Computed values

Calculations on C4 Nb3 Sc1 Y1 in Cm, no. 8 ((001) in-plane biaxial strain of -2.4%) with HSE06 hybrid DFT yield a density of states within about 0.2 eV of the Fermi level of 0.236 states/eV per atom, an energy relative to the unstrained cell of 23.65 meV/atom and a mean in-plane stress, positive in tension of -12.26 GPa. Calculations on Ba1 F5 Zn1 in Immm, no. 71 with r2SCAN meta-GGA yield a nearest neighbours (Zn–F) of 1.84 Å and a nearest neighbours (Ba–F) of 2.55 Å. Calculations on CaAuInGa in Cmc21 with r2SCAN meta-GGA yield an interband ε2 (0.5 eV) of 34, an interband ε2 (0.75 eV) of 42, an interband ε2 (1 eV) of 33, an interband ε2 (1.25 eV) of 29, an interband ε2 (1.5 eV) of 24 and an interband ε2 (2 eV) of 19. Experiment gives RuP4 (r, CdP4 type, P21/c) a band gap of 0.38 eV (powder, 300 to 500 K, thermal gap, twice the resistivity activation energy, resistivity vs temperature). Calculations on RuP4 in P41212 with HSE06 hybrid DFT yield a computed least direct gap of 1.64 eV. Calculations on Ca1 Pt1 Si1 Zn2 in Imm2, no. 44 with r2SCAN meta-GGA yield a computed band gap of 0.00 eV. Calculations on B1 S5 Y6 in C2/m, no. 12 with SevenNet-l3i5 (machine-learned potential) yield a lowest optical phonon at the zone centre (negative if imaginary) of 104.5 cm⁻¹. Experimentally, Rb1 S2 Y1 (R-3m) has a volume of 26.95 Å³/atom (302 K, diffraction). Calculations on Rb1 S2 Y1 in R3m, no. 160 with DFT-LDA yield a volume of 25.7 Å³ per atom. With r2SCAN meta-GGA, we obtain for Y2Mg2Pd3 in C2/m a bulk modulus of 75 GPa. With r2SCAN+U, we obtain for Ni1 O4 U1 in I4$_{1}$md, no. 109 a largest atomic moment of 1.69 μB, a magnetisation of 0.00 T and a lead of parallel spins over the best other order of -3.2 meV per magnetic atom. Calculations on InGaBr2 in P21/m with r2SCAN+rVV10 yield an energy above hull of 73 meV/atom, a cohesive energy of 2.79 eV/atom and a density of 4.96 g/cm³. Calculations on Al1 Cr1 Mn1 O4 in Imma, no. 74 with r2SCAN+U yield an energy above hull of 0.0 meV/atom and a density of 4.56 g/cm³. Calculations on Cu2 Dy1 O4 Tb1 in P$\bar{3}$m1, no. 164 with r2SCAN meta-GGA yield an energy of formation of -2.60 eV per atom.